Computed values

Calculations on WCoP2 in P63/mmc with r²SCAN yield a pressure shift rate of the highest-frequency vibrational mode of 2.5 cm-1/GPa, a Grüneisen parameter of the highest-frequency mode of 1.43, a minimum mode Grüneisen parameter for frequencies at or above 50 cm-1 of 1.36 and a bulk modulus B of 228 GPa.
With r²SCAN, we obtain for C14 YRu₂ (remark: In frozen waves, with the same functional and other k-points, the mode nearest to the one at 4i cm⁻¹ lies at 15, so that frequency is doubtful) a pressure shift rate of the highest-frequency vibrational mode of 3.8 cm-1/GPa, a Grüneisen parameter of the highest-frequency mode of 2.70, a minimum mode Grüneisen parameter for frequencies at or above 50 cm-1 of -0.5 and a bulk modulus B of 176 GPa.
Calculations on Ti₂VC₂ in C2/m with r²SCAN yield a pressure shift rate of the highest-frequency vibrational mode of 4.3 cm-1/GPa, a Grüneisen parameter of the highest-frequency mode of 1.20, a minimum mode Grüneisen parameter for frequencies at or above 50 cm-1 of 0.43 and a bulk modulus B of 197 GPa.
Calculations on C15b ZrNi₅ with r²SCAN yield a pressure shift rate of the highest-frequency vibrational mode of 4.0 cm-1/GPa, a Grüneisen parameter of the highest-frequency mode of 1.97, a minimum mode Grüneisen parameter for frequencies at or above 50 cm-1 of 0.3 and a bulk modulus B of 197 GPa.
Calculations on ordered Sr₀.₅Ca₀.₅Ga₂O₄ in Imm2 with r²SCAN yield a pressure shift rate of the highest-frequency vibrational mode of 4.4 cm-1/GPa, a Grüneisen parameter of the highest-frequency mode of 0.51, a minimum mode Grüneisen parameter for frequencies at or above 50 cm-1 of -0.8 and a bulk modulus B of 92 GPa.
With r²SCAN, we obtain for LaGe5 in Immm a pressure shift rate of the highest-frequency vibrational mode of 3.2 cm-1/GPa, a Grüneisen parameter of the highest-frequency mode of 1.05, a minimum mode Grüneisen parameter for frequencies at or above 50 cm-1 of 0.6 and a bulk modulus B of 74 GPa.
With r2SCAN+rVV10, we obtain for ordered AlSb₀.₅As₀.₅ in I4̄2d a pressure shift rate of the highest-frequency vibrational mode of 5.7 cm-1/GPa, a Grüneisen parameter of the highest-frequency mode of 1.03, a minimum mode Grüneisen parameter for frequencies at or above 50 cm-1 of -1.4 and a bulk modulus B of 66 GPa.
As measured, Mn3Ge (hexagonal, P63/mmc) has a bulk modulus of 66 GPa (resonant ultrasound spectroscopy). With r²SCAN, we obtain for L12 Mn₃Ge in Pm3̄m a pressure shift rate of the highest-frequency vibrational mode of 5.5 cm-1/GPa, a Grüneisen parameter of the highest-frequency mode of 1.71, a minimum mode Grüneisen parameter for frequencies at or above 50 cm-1 of 1.48 and a bulk modulus B of 84 GPa.